- SmSI (space group R-3m): r²SCAN+rVV10 mean free path above which phonons carry half of the heat at 300 K (Boltzmann transport, r²SCAN) 20.0 nm, mean κ_lat at 300 K with no phonon–isotope scattering (r2SCAN phonon BTE) 2.21 W/m-K, four-phonon (4ph) share of scattering among the phonons responsible for heat transport at 300 K from the Peierls–Boltzmann equation in r2SCAN 8 %, maximum over directions of the lattice thermal conductivity (LTC) at 300 K using r²SCAN with a dispersion correction 2.9 W/m-K
- Sc2RuZn (space group Fm-3m, #225): r²SCAN magnetic moment 0.00 μ_B/atom
- NaH2BS3O12 (space group P1): r²SCAN optical dielectric constant calculated with r2SCAN 2.32
- antifluorite Rb2Se (space group Fm-3m): WC CBM effective mass 0.31 m₀
- magnesium germanium nitride (MgGeN2) (space group R3m, #160): PBEsol unit-cell edge length a 3.200 angstrom, unit-cell edge length c 16.20 angstrom, density 4.334 g/cm³, mean nearest-neighbour distance 1.876 angstrom; vs observed: MgGeN2 (Pna21): density 4.41 g/cm³ (X-ray density, X-ray powder diffraction)
- VO (space group Pmmn): HSE06 largest site-resolved magnetic moment 2.16 μ_B, magnetic polarization J 0.00 T, energy change from FM to the most stable non-FM ordering -357 meV per magnetic atom
- BaCaSnS4 (space group I-4, #82): PBE density 3.37 g/cm³, cohesive energy 4.08 eV/atom
- RbBaZrNbO6 (space group F-43m, #216): r²SCAN magnetic moment 0.00 μ_B/atom
- Cd4Fe16V3O32 (space group R3m, #160): r²SCAN+U density 5.26 g/cm³
- zinc-blende SiGe (space group F-43m): GW (G0W0@PBE) calculated E_g 1.03 eV; vs observed: Si0.5Ge0.5 (alloy, amorphous): optical gap 1.43 eV (film, hydrogenated a-Si,Ge:H, about 50 at.% Ge, magnetron sputtered, Tauc plot)
- B2 lithium chloride: r²SCAN, of the electrons alone, at long wavelengths optical birefringence 0.000, refractive index 1.710; vs observed: LiCl (Fm-3m): refractive index 1.662 (at 589.3 nm, immersion method)
- YGaSi (space group P-6m2, #187): r²SCAN+rVV10 ΔH_f -0.73 eV/atom
- Mg2Te3O8 (space group C2/c, #15): HSE06, of the electrons alone, at long wavelengths optical birefringence 0.239, refractive index 1.864
- tin tungstate (SnWO4) (space group C2/c, #15): an independent-particle absorption spectrum (r²SCAN, shifted to HSE06's gap) 589 nm birefringence 0.214, n(589 nm) 2.36, calculated absorption onset offset E_onset − E_g 0.07 eV
- Sr3Ga3Si2GeH3 (space group R3): PET-OMAD-S (machine-learned potential) Voigt–Reuss–Hill shear modulus 36.55 GPa, Young's modulus (Voigt–Reuss–Hill average) 88.51 GPa, frequency of the highest optical mode at Γ in the computed cell 1107 cm-1, ΔH_mix relative to SrGaGeH (P3m1) and SrGaSiH (P3m1) -0.140 meV atom⁻¹, Poisson's ratio (Hill) 0.211, polycrystalline P-wave velocity 4.662 km/s
- Hf2CN (space group P4/mmm): PBEsol K_0 275 GPa